{"compound": "TlIn2NpO8", "space_group": "Cmmm", "method": "r2SCAN", "shortest Np–O bond length [Å]": 2.00, "shortest Tl–O bond length [Å]": 2.08, "shortest In–O bond length [Å]": 2.14}
{"compound": "Cs2SiTe4", "space_group": "C2/m", "method": "r²SCAN+rVV10", "mean Bader effective charge QB of Cs [e]": 0.79, "mean Bader effective charge QB of Si [e]": 1.01, "mean Bader effective charge QB of Te [e]": -0.65}
{"compound": "BaZrGe2O7", "space_group": "C2", "method": "r2SCAN", "formation energy relative to the convex hull [meV/atom]": 49, "cohesion energy [eV per atom]": 5.83, "density [g/cc]": 5.05}
{"compound": "Sr2Pt3InAl4", "space_group": "P-4m2", "method": "r2SCAN", "real dielectric function ε1(633 nm)": -11, "dielectric loss factor ε″ at 633 nm wavelength": 17}
{"compound": "B2 RuAl", "space_group": "Pm-3m", "expt.": "Poisson's ratio 0.28 (polycrystal, experimental column of Table 8)", "method": "PBEsol", "Poisson's ratio νH in the Hill approximation": 0.276, "polycrystalline longitudinal sound velocity [km s⁻¹]": 6.826, "polycrystalline shear wave velocity [km s⁻¹]": 3.796, "θD^el [K]": 532.8}
{"compound": "ordered In0.5Al0.5N", "space_group": "I-42d", "system": "N-site C (CN), equilibrated with the crystal's decomposition phases", "method": "r²SCAN with HSE06 band edges", "formation energy in the +3 charge state with the Fermi level at the valence band maximum [eV]": 2.25, "formation energy in the +2 charge state with the Fermi level at the valence band maximum [eV]": 3.00, "formation energy in the 0 charge state with the Fermi level at the valence band maximum [eV]": 3.89, "formation energy in the -1 charge state with the Fermi level at the valence band maximum [eV]": 5.36}
{"compound": "ordered Mg0.25Zn0.75Se", "space_group": "R3m", "method": "HSE06", "mean atomic volume [A^3/atom]": 23.9}
{"compound": "Lu2In (10-10)", "space_group": "P6_3/mmc", "method": "r²SCAN+rVV10", "specific surface energy [J m-2]": 1.36}